* PaOSeI (space group R3m): HSE06 computed lowest direct bandgap 1.69 eV, computed band gap in the presence of spin-orbit coupling 1.08 eV, computed lowest direct energy gap with spin–orbit effects 1.24 eV
* cubic BeHg3Te4 (space group P-43m): HSE06 computed lowest direct bandgap 0.85 eV, computed band gap in the presence of spin-orbit coupling 0.56 eV
* orthorhombic CuSrO2: HSE06 computed lowest direct bandgap 3.49 eV [lab value: band gap = 1.42 eV (single crystal, 300 K, polarized absorption)]
* orthorhombic strontium zirconium selenide (space group Pnma): HSE06 computed lowest direct bandgap 0.83 eV
* trigonal ordered Ba0.5Ca0.5Al2O4 (space group P-31m): HSE06 computed lowest direct bandgap 6.32 eV, computed band gap in the presence of spin-orbit coupling 6.30 eV
* antiperovskite Sr3PN (space group Pm-3m): r2SCAN+rVV10 computed lowest direct bandgap 0.76 eV
* rhombohedral AmKSe2 (space group R-3m): HSE06 computed lowest direct bandgap 1.69 eV
* Cs2K3OsO6 (space group C2/m): HSE06 computed lowest direct bandgap 1.46 eV